DFT results

We ran PBEsol on beta-BeO and found that its bulk modulus K is 206 GPa. In experiments on BeO (P63mc), the bulk modulus is 224.4 GPa.
We ran r²SCAN on HfFeC2 (space group Amm2) and found that its bulk modulus K is 238 GPa.
When hexagonal PtSn is calculated with r²SCAN, the bulk modulus K is 146 GPa.
We ran PBE on B2Cr3Fe (space group Fdd2) (spin polarisation off) and found that its bulk modulus K is 301 GPa.
When In4P3Sb (space group I-42m) is calculated with LDA, the bulk modulus K is 64 GPa.
When C2Hf2NTi (space group P-3m1) is calculated with PBEsol, the bulk modulus K is 260 GPa.
When AlSi3Sr (space group I4mm) is calculated with r²SCAN, the bulk modulus K is 71 GPa.
We ran PBEsol on KSnBi (space group P63mc) and found that its bulk modulus K is 21 GPa.
When LuNbO4 (space group I41/amd) is calculated with r²SCAN, the bulk modulus K is 146 GPa.
We ran PBE on GdPt2Si2 (space group P4/nmm) and found that its bulk modulus K is 150 GPa.
We ran r²SCAN on Al2Ba2Co2F3 (space group P4/nmm) (spin polarisation off) and found that its bulk modulus K is 72 GPa.
We ran r²SCAN on CaHf2O2 (space group R-3m) and found that its bulk modulus K is 163 GPa.